Th$_{2}$AmAs$_{3}$ (space group Immm, no. 71) was studied in r2SCAN+rVV10, where its mean Th Bader volume equals 23.5 Å^3, its mean Am Bader volume equals 22.4 Å^3 and its mean As Bader volume equals 30.8 Å^3.
TaNbMo$_{6}$ (space group Amm2, no. 38) was studied in r²SCAN, where its g(E$_{F}$) equals 0.41 per eV per atom.
HfZrNbAu (space group P4mm) was studied in r²SCAN, where its mean atomic volume equals 20 Å3/atom.
Pd$_{5}$Al (space group Pnma, no. 62) was studied in r²SCAN, where its Al-site V$_{zz}$ equals 1.06 ×10²¹ V/m², its EFG asymmetry (Al) equals 0.08, its Al quadrupolar coupling constant C$_{Q}$ (absolute value) equals 3.76 MHz and its highest Al NQR frequency equals 1.13 MHz.
Within r²SCAN, YCo2In (space group Pmma) is found to have an Y-site V$_{zz}$ of 4.69 ×10²¹ V/m², an EFG asymmetry (Y) of 0.70, an In-site V$_{zz}$ of 5.05 ×10²¹ V/m², an EFG asymmetry (In) of 0.09, an In quadrupolar coupling constant C$_{Q}$ (absolute value) of 94.3 MHz and a highest In NQR frequency of 15.7 MHz.
Within M05, InAl$_{2}$PAs$_{2}$ (space group I$\bar{4}$m2, no. 119) (uniaxial [110] strain of -1%) is found to have a calculated E$_{g}$^dir of 2.881 eV.
Experimentally, FeO(OH) (alpha, orthorhombic goethite, Pnma) has a highest zone-centre phonon of 3082 cm⁻¹ (single crystal, 300 K, Raman). epsilon-FeO(OH) (space group Pmn21) was studied in r2SCAN+U (remark: without LO-TO splitting), where its highest-frequency Γ mode without LO–TO splitting equals 3057 1/cm.
Within r2SCAN with HSE06 band edges, O on the P site in SrCa$_{4}$P$_{8}$ (space group C2/m, no. 12) (Wyckoff position 8j (0.22, 0.35, 0.73)) is found to have an emission FWHM at 300 K for electron capture in charge state 0 of 0.39 eV.
Li on the Mg site complexed with F on the O site in MgO was studied in HSE06, where its pairing energy (positive = bound) for E$_{F}$ at the VBM equals 0.36 eV, its pairing energy (positive = bound) for E$_{F}$ at midgap equals 0.77 eV, its pairing energy (positive = bound) for E$_{F}$ at the CBM equals 0.77 eV and its pairing energy (positive = bound) for neutral pair from neutral constituents equals 6.93 eV.
VCo (space group P2$_{1}$/m, no. 11) was studied in r²SCAN, where its wavenumber of the lowest-lying optical phonon at the Brillouin zone centre (negative if imaginary) equals 127.9 1/cm.
Na$_{6}$PbO$_{5}$ (space group I4mm, no. 107) was studied in r²SCAN, where its Fröhlich coupling constant α for electrons equals 1.79, its E$_{b}$ (electron polaron) equals 97 meV, its polaron mass for electrons equals 0.52 m_0, its dimensionless Fröhlich hole–phonon coupling constant equals 5.60 and its average ħω_LO equals 53 meV.
Sr2MnCrN4 (space group Pmmn) was studied in r²SCAN, where its Weiss temperature equals -510 K.
Within r²SCAN, CoAuSe$_{2}$ (space group R$\bar{3}$m, no. 166) is found to have an interband transition threshold of 1.09 eV, a fraction of incident sunlight absorbed by an opaque specimen of 58 %, a visible light transmission (VLT) through a 10 nm film of 26 %, a spectral extent of optical hyperbolicity of 0.00 eV and a mean imaginary dielectric constant ε₂ due to interband transitions at wavelengths of 800 to 2500 nm of 3.3.
Within r2SCAN+rVV10, Cs$_{3}$Hg$_{2}$Cl$_{2}$F$_{5}$ (space group I4/mmm, no. 139) is found to have an electron effective mass of 0.49 m_0.
amorphous B–N (74 at.% B and 26 at.% N, 3.061 g/cc) was studied in r2SCAN+rVV10 (remark: a learned potential made the glass; the glass is under strong stress), where its electronic dielectric constant ε$_{el}$ equals 13.5 and its static dielectric constant κ equals 19.6.
SrNi$_{2}$Al$_{9}$ (space group P6/mmm, no. 191) was studied in r²SCAN, where its Fermi-level DOS projected onto Sr 4d orbitals (per eV per Sr atom) equals 0.42, its Fermi-level DOS projected onto Ni 3d orbitals (per eV per Ni atom) equals 0.30 and its Fermi-level DOS projected onto Al 3p orbitals (per eV per Al atom) equals 0.16.
fcc Au (111)/α-Bi$_{2}$Ti$_{4}$O$_{11}$ (201) was studied in r2SCAN+rVV10 with HSE06 band edges (remark: this method failed a lab check: a barrier's change between two metals on one substrate), where its electron injection barrier equals 0.55 eV and its hole injection barrier equals 3.01 eV.
Measurements on unstrained BaCO3 (Pnma) find a volume of 15.23 Å³/atom (diffraction). BaCO$_{3}$ (space group R3m, no. 160) (ε$_{biax}$ = +1% in the (0001) plane) was studied in HSE06, where its mean atomic volume equals 15 Å3/atom.
Within r2SCAN+rVV10, PbFCl-type BaHCl (001) deposited on rhombohedral Bi$_{2}$Te$_{3}$ (0001) is found to have a separation work of 0.206 J m-2, a closest atomic contact across the interface of 3.44 angstrom and an interface dipole of 0.320 eV.
Within r²SCAN, ZnAlSn (space group P4/nmm, no. 129) is found to have a ħω_p (intraband, unscreened) of 9.42 eV, a minimum unscreened plasma energy over polarizations of 9.25 eV, a lowest plasmon frequency of 13.79 eV, a negative of the ratio of the real to the imaginary part of the permittivity at 633 nm of 1.5, a fraction of incident sunlight absorbed by an opaque specimen of 14 % and a visible light transmission (VLT) through a 10 nm film of 9 %.
In experiments on HfS2 (P-3m1), the electronic permittivity is 6.2 (CdI2 type, in the basal plane, 298 K, infrared reflectance) and the refractive index is 2.49. 1T-HfS$_{2}$ (space group P$\bar{3}$m1, no. 164) was studied in r2SCAN and r2SCAN+rVV10, where its optical dielectric constant equals 7.49, its lattice contribution to the static dielectric constant equals 17.7, its index of refraction (n) equals 2.74, its birefringence δ equals 0.781, its below-bandgap Fresnel reflectance equals 0.216 and its electronic polarizability equals 11.0 Å³ per formula unit.
HfSiCSn (space group R3m, no. 160) (same cell size and shape as GeSiCSn) was studied in HSE06, where its wavenumber of the lowest-lying optical phonon at the Brillouin zone centre (negative if imaginary) equals -222.4 1/cm.
SrGeV$_{2}$O$_{8}$ (space group C2/m, no. 12) was studied in LDA, where its formation energy from the elements equals -2.7 eV atom⁻¹.
Within r2SCAN+U, Bi3Mn2Sb3O14 (space group R-3m) is found to have a distance to the convex hull of 0.0 meV atom⁻¹, a density of 7.68 g/cm3 and a SOC-corrected formation energy of -1.618 eV atom⁻¹.